Simulation summary

Crystal & Symmetry & System & Method & Remark & Result & measured \\
\hline
Zr2O(AsO4)2 & Cmce, No. 64 & - & r2SCAN meta-GGA & - & per-atom electron population of the occupied O(2p) states 4.9; occupied O 2p band center relative to the valence band maximum -2.19 eV & - \\
MgScSe2 & P-3m1, No. 164 & Cl at the Se position (Cl(Se)) (next to 3 Mg and 3 Sc), site fraction 1/18 & DFT-LDA & doubtful: it includes the strain energy of another functional's geometry & substitution energy E_sub 0.6 eV & - \\
LaAg2F6 & C2/m, No. 12 & - & r2SCAN meta-GGA & has imaginary modes; may be too low, without LO-TO splitting & phonon cutoff frequency 498 cm^-1 & - \\
Fe2Ir6Zn & P42/mnm & - & r2SCAN meta-GGA & - & on-site magnetic moment m_Fe 3.15 μB & - \\
orthorhombic CHN & Imm2 & - & HSE06+BSE & - & lowest direct exciton binding energy 4.415 eV; first bright exciton energy EX 5.097 eV; refractive index at λ = 589 nm from the Bethe–Salpeter equation 1.573 & CHN (Imm2): refractive index = 1.39 (film, at 670 nm, 120 K, two-laser interferometry) \\
ordered Ge2.5Si0.5N4 & R-3m, No. 166 & - & GGA-PBEsol & - & atomic volume 10 Å³ per atom & - \\
Al2TiS4 & Fd-3m, No. 227 & - & r2SCAN+rVV10 & - & highest magnetic moment on any atom 1.31 μB; magnetisation μ0M 0.00 T; magnitude of the spin polarisation of the Fermi-level density of states 0.00 %; energy of the lowest non-ferromagnetic order relative to the ferromagnetic state -6 meV per magnetic atom & - \\
TaIr & I41/amd & - & GGA-PBEsol & - & lowest optical phonon frequency at Γ (imaginary shown as negative) 110.3 cm^-1; phonon-limited in-plane resistivity ρab at room temperature 24.61 μΩ·cm; phonon contribution to the c-axis resistivity at room temperature 26.42 μΩ·cm; e-ph coupling constant 0.637; electronic mean free path at room temperature 5.027 nm & - \\
Sc2SnC & R-3m, No. 166 & - & GGA-PBEsol & - & lowest optical phonon frequency at Γ (imaginary shown as negative) 91.85 cm^-1; phonon-limited in-plane resistivity ρab at room temperature 16.44 μΩ·cm; phonon contribution to the c-axis resistivity at room temperature 85.98 μΩ·cm; e-ph coupling constant 0.314; electronic mean free path at room temperature 7.824 nm & - \\
Pr2W3O12 & C2/c, No. 15 & - & HSE06 hybrid DFT & - & mass density 6.68 g/cc; formation energy ΔEcp relative to the most competing phases -23 meV per atom & density = 6.87 g/cm³ \\
scheelite lutetium niobate & I41/a, No. 88 & N at the O position (N(O)), defect formation energy minimized over growth conditions & r2SCAN with HSE06 band edges & further charges may be stable & ΔEf(q = +3) with the Fermi energy at the VBM -2.13 eV; ΔEf(q = +2) with the Fermi energy at the VBM -1.10 eV; ΔEf(q = +1) with the Fermi energy at the VBM 0.87 eV; ΔEf(q = 0) with the Fermi energy at the VBM 2.74 eV; ΔEf(q = -1) with the Fermi energy at the VBM 4.58 eV & - \\
ordered HgS0.2Te0.8 & Imm2, No. 44 & - & PET-OMat-S+D3(BJ) (machine-learned potential) & - & atomic volume 33 Å³ per atom & - \\
Cu2PdIn & F-43m, No. 216 & - & r2SCAN meta-GGA & - & Cu 3d projected DOS at the Fermi level (states/eV per Cu atom) 0.10; Pd 4d projected DOS at the Fermi level (states/eV per Pd atom) 0.23; In 5s projected DOS at the Fermi level (states/eV per In atom) 0.085; In 5p projected DOS at the Fermi level (states/eV per In atom) 0.48 & - \\
(11-20) SrMg2Zn2In2 surface & R-3m, No. 166 & 9.2 Å slab & GAM & - & density of electronic states g(E) within roughly 0.2 eV on either side of the Fermi level 0.504 states/eV per atom & - \\
Y4RuCu2Zn & R-3m, No. 166 & - & r2SCAN meta-GGA & - & G 35.4 GPa; modulus of elasticity 92.7 GPa; Poisson's ratio σ 0.31; mass density 6.44 g/cc; incompressibility K 80.9 GPa; universal anisotropy factor AU 0.05 & - \\
Ta3Re3S11Cl & P1, No. 1 & middle dopant–dopant configuration & rVV10 & - & density of electronic states g(E) within roughly 0.4 eV on either side of the Fermi level 0.297 states/eV per atom & - \\